- Yb3AlC (Pm-3m, #221): the Hubbard-I limit (on PBEsol, with multiplets scaled to measurement) f ion's valence in the Hubbard-I limit 3, energy to bring an electron from the filled bands into the f shell, in the Hubbard-I limit 1.0 eV
- CeRuSi3 (I4mm, #107): DFT (r2SCAN) (remark: the magnetic order is undecided) largest atomic moment 0.69 μB, magnetisation 0.09 T, size of the spin polarisation at Fermi level 57 %, lead of parallel spins over the best other order 3 meV per magnetic atom
- KTaSiO5 (P4_1, #76): DFT (r2SCAN) volume 14.9 Å³ per atom
- EuIrGa2 (Cmcm, #63): DFT (r2SCAN) density 10.02 g/cm³, energy above competing phases 17 meV/atom, cohesive energy 4.43 eV/atom, states at Fermi level 0.76 per eV per atom
- Li2MgPd (Fm-3m): r2SCAN, for the best-conducting or the mean polarisation energy of the lowest plasmon for the best-conducting or the mean polarisation 6.60 eV
- SnGe7 (Pmm2, #25), -0.8% isotropic strain within the (001) plane: DFT (PBE) calculated band gap 0.00 eV [expt.: SnGe7 (alloy, Fd-3m): band gap 0.46 eV (film, 295 K, photoluminescence peak)]
- MnTlAs (P4/nmm, #129): r2SCAN+rVV10 density 7.83 g/cm³, energy above competing phases 14 meV/atom, cohesive energy 3.25 eV/atom
- Mg2NbN3 (C2/c, #15): DFT (r2SCAN) energy of formation -1.24 eV per atom
- CoZn (P4/mmm, #123): DFT (r2SCAN) volume 12.1 Å³ per atom
- NaZrTe2 (R-3m, #166): DFT (r2SCAN) net moment 0.08 μB per atom
- Ba3LuSb2O9 (Immm, #71), gap: G0W0, wavelength: 285, thickness: 500: G₀W₀@r2SCAN calculated band gap by G0W0 to which the spectrum is moved 3.36 eV, calculated band gap by G0W0 3.36 eV
- C (Fd-3m): LCBOP (force field) volume 5.7 Å³ per atom [expt.: volume 5.67 Å³/atom (283 K, diffraction)]